Simulation summary

chalcopyrite copper gallium telluride (CuGaTe2)
functional: GGA-PBEsol
lowest Γ-point phonon frequency excluding acoustic modes (imaginary reported as negative): 54.06 cm-1
linear CTE α_avg (300 K): 8.280 10⁻⁶/K
Gruneisen gamma at 300 K: 0.929
heat capacity C_p at 300 K: 96.52 J/(mol K)
absolute entropy at 298.15 K: 161.08 J/(mol K)
experiment: linear thermal expansion coefficient = 6.9 10⁻⁶/K (chalcopyrite, 300 K)

2H-copper indium oxide (CuInO2)
functional: GGA-PBEsol
lowest Γ-point phonon frequency excluding acoustic modes (imaginary reported as negative): 36.91 cm-1
linear CTE α_avg (300 K): 3.704 10⁻⁶/K
α_⊥c(300 K): 4.519 10⁻⁶/K
linear expansion coefficient α_∥c at 300 K: 2.075 10⁻⁶/K
Gruneisen gamma at 300 K: 0.572
heat capacity C_p at 300 K: 80.88 J/(mol K)

orthorhombic InGaAlSb3 (space group No. 44)
functional: GGA-PBEsol
lowest Γ-point phonon frequency excluding acoustic modes (imaginary reported as negative): 41.82 cm-1
linear CTE α_avg (300 K): 4.310 10⁻⁶/K
Gruneisen gamma at 300 K: 0.499
heat capacity C_p at 300 K: 141.90 J/(mol K)
absolute entropy at 298.15 K: 235.44 J/(mol K)

hexagonal VAs (vanadium arsenide) (space group No. 194)
functional: PET-OMAD-S (machine-learned potential)
lowest Γ-point phonon frequency excluding acoustic modes (imaginary reported as negative): 189.3 cm-1
linear CTE α_avg (300 K): 10.20 10⁻⁶/K
α_⊥c(300 K): 15.30 10⁻⁶/K
linear expansion coefficient α_∥c at 300 K: 0.019 10⁻⁶/K
Gruneisen gamma at 300 K: 1.659
heat capacity C_p at 300 K: 45.90 J/(mol K)

cubic Ga4SbAs3 (space group No. 215)
functional: PET-OMAD-S (machine-learned potential)
lowest Γ-point phonon frequency excluding acoustic modes (imaginary reported as negative): 68.75 cm-1
linear CTE α_avg (300 K): 6.665 10⁻⁶/K
Gruneisen gamma at 300 K: 0.740
heat capacity C_p at 300 K: 188.56 J/(mol K)
absolute entropy at 298.15 K: 278.32 J/(mol K)

alpha-magnesium hydride (MgH2) (space group No. 136)
functional: GGA-PBEsol
lowest Γ-point phonon frequency excluding acoustic modes (imaginary reported as negative): 182.3 cm-1
linear expansion coefficient α_∥c at 300 K: 7.422 10⁻⁶/K
heat capacity C_p at 300 K: 36.15 J/(mol K)
absolute entropy at 298.15 K: 32.70 J/(mol K)
experiment: heat capacity = 35.4 J/(mol K) (single crystal, 298 K), standard entropy = 31.1 J/(mol K) (single crystal, 298 K)

A15 W3Si (space group No. 223)
functional: PET-OMAD-S (machine-learned potential)
lowest Γ-point phonon frequency excluding acoustic modes (imaginary reported as negative): 106.5 cm-1
linear CTE α_avg (300 K): 5.791 10⁻⁶/K
Gruneisen gamma at 300 K: 1.810
heat capacity C_p at 300 K: 92.88 J/(mol K)
absolute entropy at 298.15 K: 121.68 J/(mol K)

AlB2-type VB2 (space group P6/mmm)
functional: PET-OMAD-S (machine-learned potential)
lowest Γ-point phonon frequency excluding acoustic modes (imaginary reported as negative): 459.6 cm-1
linear CTE α_avg (300 K): 5.215 10⁻⁶/K
α_⊥c(300 K): 3.846 10⁻⁶/K
linear expansion coefficient α_∥c at 300 K: 7.955 10⁻⁶/K
Gruneisen gamma at 300 K: 1.342
heat capacity C_p at 300 K: 45.42 J/(mol K)
experiment: linear thermal expansion coefficient = 7.5 10⁻⁶/K (AlB2 type), linear thermal expansion coefficient = 4.7 10⁻⁶/K (in the basal plane, 300 K, high-temperature X-ray powder diffraction), linear thermal expansion coefficient = 7.56 10⁻⁶/K (hexagonal), heat capacity = 48.6 J/(mol K) (hexagonal)

trigonal InAl2N3 (space group No. 156)
functional: PET-OMAD-S (machine-learned potential)
lowest Γ-point phonon frequency excluding acoustic modes (imaginary reported as negative): 107.1 cm-1
linear CTE α_avg (300 K): 3.451 10⁻⁶/K
α_⊥c(300 K): 4.350 10⁻⁶/K
linear expansion coefficient α_∥c at 300 K: 1.651 10⁻⁶/K
Gruneisen gamma at 300 K: 0.744
heat capacity C_p at 300 K: 102.90 J/(mol K)

trigonal HgZnS2 (space group No. 156)
functional: PET-OMAD-S (machine-learned potential)
lowest Γ-point phonon frequency excluding acoustic modes (imaginary reported as negative): 40.01 cm-1
linear CTE α_avg (300 K): 4.298 10⁻⁶/K
α_⊥c(300 K): 4.685 10⁻⁶/K
linear expansion coefficient α_∥c at 300 K: 3.524 10⁻⁶/K
Gruneisen gamma at 300 K: 0.478
heat capacity C_p at 300 K: 92.52 J/(mol K)

tetragonal RuCoAl2 (space group No. 123)
functional: GGA-PBEsol
lowest Γ-point phonon frequency excluding acoustic modes (imaginary reported as negative): 183.1 cm-1
linear CTE α_avg (300 K): 8.524 10⁻⁶/K
Gruneisen gamma at 300 K: 1.732
heat capacity C_p at 300 K: 90.08 J/(mol K)
absolute entropy at 298.15 K: 93.68 J/(mol K)

hexagonal-diamond germanium (Ge), initially hexagonal diamond
functional: GGA-PBEsol
lowest Γ-point phonon frequency excluding acoustic modes (imaginary reported as negative): 42.04 cm-1
linear CTE α_avg (300 K): 5.792 10⁻⁶/K
α_⊥c(300 K): 5.611 10⁻⁶/K
linear expansion coefficient α_∥c at 300 K: 6.154 10⁻⁶/K
Gruneisen gamma at 300 K: 0.706
heat capacity C_p at 300 K: 23.20 J/(mol K)
experiment: Ge (Fd-3m): linear thermal expansion coefficient = 5.8 10⁻⁶/K (p-type), Grüneisen parameter = 0.72 (298 K); Ge (cubic, Fd-3m): linear thermal expansion coefficient = 5.7 10⁻⁶/K; Ge (diamond cubic, Fd-3m): linear thermal expansion coefficient = 5.7 10⁻⁶/K (298 K); Ge (diamond, Fd-3m): heat capacity = 22.5 J/(mol K) (273 to 373 K)

cubic RuSe2 (ruthenium diselenide) (space group No. 205), at a pressure of 1.5 GPa
functional: PET-OMAD-S (machine-learned potential)
lowest Γ-point phonon frequency excluding acoustic modes (imaginary reported as negative): 132.9 cm-1
linear CTE α_avg (300 K): 7.869 10⁻⁶/K
Gruneisen gamma at 300 K: 1.623
heat capacity C_p at 300 K: 69.30 J/(mol K)
absolute entropy at 298.15 K: 80.70 J/(mol K)
experiment: RuSe2 (Pa-3) at ambient pressure: linear thermal expansion coefficient = 8.87 10⁻⁶/K (powder, 298 K, X-ray diffraction), heat capacity = 69.96 J/(mol K) (powder, 298.15 K, adiabatic calorimetry), standard entropy = 80.61 J/(mol K) (powder, 298.15 K, adiabatic calorimetry)

orthorhombic VPd2 (space group No. 71)
functional: PET-OMAD-S (machine-learned potential)
lowest Γ-point phonon frequency excluding acoustic modes (imaginary reported as negative): 138.3 cm-1
linear CTE α_avg (300 K): 9.584 10⁻⁶/K
Gruneisen gamma at 300 K: 2.168
heat capacity C_p at 300 K: 71.58 J/(mol K)
absolute entropy at 298.15 K: 93.60 J/(mol K)

LaRu2Si2 (space group I4/mmm)
functional: GGA-PBEsol
lowest Γ-point phonon frequency excluding acoustic modes (imaginary reported as negative): 124.2 cm-1
linear CTE α_avg (300 K): 7.029 10⁻⁶/K
Gruneisen gamma at 300 K: 1.309
heat capacity C_p at 300 K: 113.35 J/(mol K)
absolute entropy at 298.15 K: 140.05 J/(mol K)

alpha-hafnium (Hf)
functional: GGA-PBEsol
lowest Γ-point phonon frequency excluding acoustic modes (imaginary reported as negative): 78.40 cm-1
linear CTE α_avg (300 K): 6.420 10⁻⁶/K
Gruneisen gamma at 300 K: 1.147
heat capacity C_p at 300 K: 25.18 J/(mol K)
absolute entropy at 298.15 K: 44.96 J/(mol K)
experiment: linear thermal expansion coefficient = 5.9 10⁻⁶/K (hcp, 273 to 1273 K), Grüneisen parameter = 0.98, heat capacity = 26.3 J/(mol K) (293 K), standard entropy = 43.56 J/(mol K) (hcp, 298.15 K)